Computed values

Sr$_{2}$CoPdO$_{5}$ in Cmc2$_{1}$
functional: r2SCAN+U
bulk modulus: 79 GPa

CsTlV$_{2}$Br$_{8}$ in R-3
functional: r2SCAN+U+rVV10
nearest neighbours (V–Br): 2.38 Å
nearest neighbours (Tl–Br): 3.29 Å
nearest neighbours (Cs–Br): 3.74 Å

NdFeSi in P4/nmm
functional: r2SCAN meta-GGA
largest spin moment within a sphere without 4f moments: 2.43 μB

V6MoFe in Pm-3
functional: r2SCAN meta-GGA
density of states within about 0.2 eV of the Fermi level: 0.999 states/eV per atom
energy relative to the P4/mmm structure: 69.71 meV/atom

tantalum disilicide in P3$_{2}$12, substitutional La impurity at the Ta site (LaTa), 1 in 9
functional: r2SCAN meta-GGA
density of states within about 0.4 eV of the Fermi level: 0.271 states/eV per atom

Rb$_{2}$La$_{2}$PaSe$_{6}$ in C2/m
functional: r2SCAN+rVV10
quadrupole coupling size (La): 28.0 MHz
highest NQR line (La): 6.00 MHz

CsLiMnTe$_{2}$ in I-4m2
functional: r2SCAN+rVV10
electrons per atom (filled shells, Cs 5p): 6.0
band centre from the valence band top (filled shells, Cs 5p): -8.47 eV
electrons per atom (filled shells, Mn 3d): 5.4
band centre from the valence band top (filled shells, Mn 3d): -2.78 eV
electrons per atom (filled shells, Te 5s): 1.8
band centre from the valence band top (filled shells, Te 5s): -10.32 eV

K$_{3}$Ce$_{3}$InS$_{8}$ in R-3m
functional: r2SCAN+rVV10
magnetic moment: 0.00 μB/atom

C$_{9}$H$_{6}$N$_{12}$S$_{4}$Zn$_{4}$ in R3m
functional: r2SCAN and r2SCAN+rVV10
electronic permittivity: 3.19
refractive index: 1.79
birefringence: 0.201
reflectance below the gap: 0.080
electronic polarisability: 45.9 Å³ per formula unit
highest polar longitudinal frequency: 3251 cm-1

NiGaSn in F-43m
functional: r2SCAN meta-GGA
bulk modulus: 109 GPa

BaMgBeAl$_{2}$N$_{4}$ in I4/m
functional: PBEsol, at the ground state's structure
estimated depth of Ce³⁺'s 5d level below the conduction band: 0.53 eV

Cs$_{2}$MnSnBr$_{6}$ in Fm-3m
functional: r2SCAN+U+rVV10 shifted to the HSE06 gap
onset of direct absorption at 10 per μm: 3.38 eV
direct absorption at 589 nm: 0.00 per μm
efficiency of an ideal solar cell 0.5 μm thick by direct absorption: 4.5 %

Cs$_{3}$Li$_{2}$PuCl$_{9}$ in P-3m1
functional: r2SCAN+U
nearest neighbours (Li–Cl): 2.33 Å
nearest neighbours (Pu–Cl): 2.60 Å
nearest neighbours (Cs–Cl): 3.58 Å

PdSiSeS$_{2}$ in C2/m
functional: r2SCAN+rVV10
mean phonon frequency (Pd): 151 cm-1
mean phonon frequency (Si): 372 cm-1
mean phonon frequency (Se): 172 cm-1
mean phonon frequency (S): 271 cm-1

FeZrGe2 in Pbam, no. 55
functional: r2SCAN meta-GGA
states at the Fermi level per eV per atom of its element (Zr 4d): 0.50
states at the Fermi level per eV per atom of its element (Fe 3d): 0.83
states at the Fermi level per eV per atom of its element (Ge 4s): 0.031
states at the Fermi level per eV per atom of its element (Ge 4p): 0.18

Ag$_{2}$SnCl$_{6}$ in R-3
functional: rev-vdW-DF2
remark: doubtful
hole mass (harmonic mean over directions): 2.019 m_e

Ti$_{6}$MnBi$_{2}$ in P-62m
functional: r2SCAN meta-GGA
shear modulus: 50.8 GPa
Young's modulus: 130 GPa
Poisson ratio: 0.28
density: 7.52 g/cm³
hydrostatic bulk modulus: 94.7 GPa
universal anisotropy index: 0.53

CsScFe2F10 in Pmma
functional: PBE+U
largest spin moment on one atom: 4.420 μB

Be$_{5}$Ti in P6/mmm
functional: HISS
elastic constant C33: 318.3 GPa
elastic constant C44: 188.1 GPa
Poisson's ratio (Hill average): 0.112
longitudinal speed of sound in a polycrystal: 10.82 km/s
transverse speed of sound in a polycrystal: 7.150 km/s
elastic Debye temperature: 1110 K

TiRh$_{2}$Cd in P4/mmm
functional: r2SCAN meta-GGA
reflectance (450 nm): 47 %
reflectance (550 nm): 52 %
reflectance (633 nm): 56 %
reflectance (650 nm): 57 %

Sb$_{4}$O$_{5}$Br$_{2}$ in P2$_{1}$/c, neutral Sb vacancy defect (VSb) (3-fold site), 44-atom cell
functional: HSE06 hybrid DFT
calculated widest gap near the Fermi level: 1.388 eV
calculated gap between filled and empty levels: 0.759 eV
net spin moment of the cell: 1 μB
largest spin moment on one atom: 0.188 μB
observed: undoped Sb4O5Br2 (P21/c): band gap = 3.4 eV (powder, UV-vis absorption edge)

ilmenite cadmium metastannate in R-3, +2.4% uniaxial strain along [1-100], other dimensions held
functional: PET-MAD-S 1.6 (machine-learned potential)
energy relative to the unstrained cell: 6.262 meV/atom
uniaxial stress, positive in tension: 6.279 GPa

BaLuO$_{6}$Br in P312, at 9 GPa
functional: r2SCAN+D3(BJ)-ATM
calculated band gap: 1.78 eV

SrGa$_{2}$Te$_{4}$ in I422
functional: HSE06 + spin-orbit coupling
undoped Seebeck coefficient (600 K): -234 μV/K
undoped Seebeck coefficient (900 K): -199 μV/K

CsAgBrF in P6$_{3}$mc
functional: r2SCAN+rVV10
electrons per atom (filled shells, Cs 5p): 5.9
band centre from the valence band top (filled shells, Cs 5p): -6.65 eV
electrons per atom (filled shells, Ag 4d): 9.9
band centre from the valence band top (filled shells, Ag 4d): -1.88 eV
electrons per atom (filled shells, Br 4p): 5.6
band centre from the valence band top (filled shells, Br 4p): -2.46 eV

LaNiZn$_{3}$ in Cmcm
functional: r2SCAN meta-GGA
resistivity times mean free path along worst axis: 20.3 ×10⁻¹⁶ Ω m²

amorphous HfSiO4, H on O's site, mean over sites
functional: HSE06 hybrid DFT
remark: this method failed its lab check; a learned potential made the glass
transition level above valence band (+1/0): 4.67 eV
transition level below conduction band (+1/0): 1.27 eV
transition level above valence band (0/-1): 4.44 eV
transition level below conduction band (0/-1): 1.50 eV
transition level above valence band (+1/-1): 4.55 eV
transition level below conduction band (+1/-1): 1.38 eV

Ti2VO6 in P42/mnm
functional: r2SCAN+U
formation energy: -3.00 eV/atom

Zr$_{4}$GaSnN$_{2}$ in P-6m2
functional: DFT (PBEsol)
volume: 16.3 Å³/atom

Ba$_{2}$YScO$_{5}$ in Cmc2$_{1}$
functional: r2SCAN meta-GGA
powder d: 1.87 pm/V
largest d with pump and harmonic polarised alike: 3.09 pm/V
Miller ratio: 0.073 pm/V

Mo$_{2}$Si in I4/mcm
functional: DFT-LDA
volume: 14.0 Å³/atom

CoPdP2O7 in C2
functional: r2SCAN+U
mean Bader charge (Co): 1.52 e
mean Bader charge (Pd): 1.06 e
mean Bader charge (P): 3.89 e
mean Bader charge (O): -1.48 e